Computed values

1. Ag2CdZn3Ga2S8 in P1, (010) surface, ending in Zn2S over S, from the bulk band edges: r²SCAN surface ionisation energy 6.29 eV
2. NiRh4Zn2Ge in P4/mmm: r²SCAN ratio of absorption cross-section to particle volume for a small sphere suspended in water at wavelengths of 400 to 700 nm 14 μm²/μm³, ratio of absorption cross-section to particle volume for a small sphere suspended in water at wavelengths of 700 to 1350 nm 4.4 μm²/μm³
3. MnNi₄Y in Cmmm: r²SCAN Y 4d PDOS at EF (states/eV/Y atom) 0.44, Mn 3d PDOS at EF (states/eV/Mn atom) 0.31, Ni 3d PDOS at EF (states/eV/Ni atom) 0.50
4. CrHfP in Pnma: r²SCAN formation enthalpy -0.95 eV/atom
5. Cs2RuF2I3Br in Fmm2: r²SCAN highest spin moment of any atom 1.663 Bohr magnetons
6. GaO₆Rh₃ in R3: r²SCAN formation enthalpy -1.17 eV/atom
7. ordered CaHf₀.₅Ti₀.₅N₂ in P2/m: r²SCAN shifted to the HSE06 gap calculated E_onset − Eg 0.82 eV, direct absorption edge (α = 10 μm⁻¹) 2.14 eV, coefficient of direct absorption for 589 nm light 8.4 per μm, maximum theoretical PV efficiency for a 0.5-micrometer-thick absorber (direct absorption only) 13.8 %
8. La7Rh17P12 in C2/m: r²SCAN N(EF) 0.40 per eV per atom
9. BMgO₃Rb in P2₁3: r²SCAN root-mean-square displacement of Rb along one axis at 0 K 0.048 Å, root-mean-square displacement of Mg along one axis at 0 K 0.053 Å, root-mean-square displacement of B along one axis at 0 K 0.055 Å, root-mean-square displacement of O along one axis at 0 K 0.062 Å
10. O₅V₂ in Cc: r²SCAN Raman shift Δν̃ of the most intense peak 416 cm⁻¹, percentage contribution of the strongest mode to the total integrated Raman intensity 9, scattering efficiency of the strongest Raman line 530 ×10⁻⁹ per cm per sr, total Raman efficiency S_tot 5600 ×10⁻⁹ per cm per sr, orientationally averaged clamped-ion permittivity 5.20 [observed: O5V2 (Pmmn): electronic permittivity = 4]
11. Y2Hf4Al3C3 in C2/c: r²SCAN resistivity–mean free path product along the worst axis 69.5 ×10⁻¹⁶ Ω m²
12. Ir₅RhY₆ in Cmmm: r²SCAN absolute local spin moment on Ir including SOC 0.14 Bohr magnetons
13. NiPd2I6 in C2/m: r²SCAN+U+rVV10 formation enthalpy -0.21 eV/atom
14. Pnma CoB(001) on Pc Ag2ZnSiS4(010): r²SCAN+rVV10 (remark: this method failed a lab check: work of separation) interface separation energy 1.37 J/m^2
15. BaF₆Si in Fm3̄m: r²SCAN+D3(BJ) wavenumber of the lowest-lying optical phonon at the Brillouin zone centre (negative if imaginary) -38.25 cm⁻¹, direction-averaged optical dielectric constant 1.751, long-wavelength index of refraction (isotropic average) 1.323, birefringence n∥ − n⊥ relative to the optic axis 0.000
16. GaInSe₂Si in P3m1: r²SCAN+rVV10 net magnetic moment μ 0.00 Bohr magnetons per atom
17. beta-B₄O₇Zn, (100) face, outermost layer O, subsurface B, from the bulk band edges: r²SCAN surface ionisation energy 9.90 eV
18. CuGa₂PdY in I4̄m2: r²SCAN mean Bader basin volume V_Bader of Y 16.2 Å3, mean Bader basin volume V_Bader of Pd 20.9 Å3, mean Bader basin volume V_Bader of Cu 15.7 Å3, mean Bader basin volume V_Bader of Ga 17.7 Å3
19. HfSnO4 in P2/c: the Bethe-Salpeter equation for an X-ray absorption spectrum (on r²SCAN's bands) (remark: at one of O's 2 sites) O K-edge XANES first-peak cross section (BSE) 1.71 Mb
20. HfVAl in P4/nmm, on the lattice of HfVGa: GGA-PBEsol (ρλ)_c 16.68 10⁻¹⁶ Ω m²
21. BaMnSnS4 in Fdd2: r²SCAN+rVV10 maximum spin moment within an atomic sphere 4.18 Bohr magnetons, average spin splitting in the highest 1 eV of occupied states 0.007 eV, splitting between spin-up and spin-down bands averaged over the bottom 1 eV of empty states 0.008 eV, ΔE (lowest non-altermagnetic order minus lowest altermagnetic order) 0.2 meV per magnetic atom
22. Ba2GdInSe5 in Cmc21: AM05 spin magnetic moment of Gd 6.88 Bohr magnetons
23. F₆InV in R3̄: r²SCAN+U In 5s electron count per atom (filled states) 0.4, mean energy of the filled indium 5s states measured from the valence band edge -7.52 eV, In 5p electron count per atom (filled states) 0.5, mean energy of the filled indium 5p states measured from the valence band edge -5.81 eV, V 3d electron count per atom (filled states) 2.9, mean energy of the filled vanadium 3d states measured from the valence band edge -2.25 eV
24. AgGa in R3̄m: vdW-DF3-opt2 average volume per atom 17.2 Å^3/atom [observed: AgGa (Pm-3m): volume = 15.94 Å³/atom (diffraction)]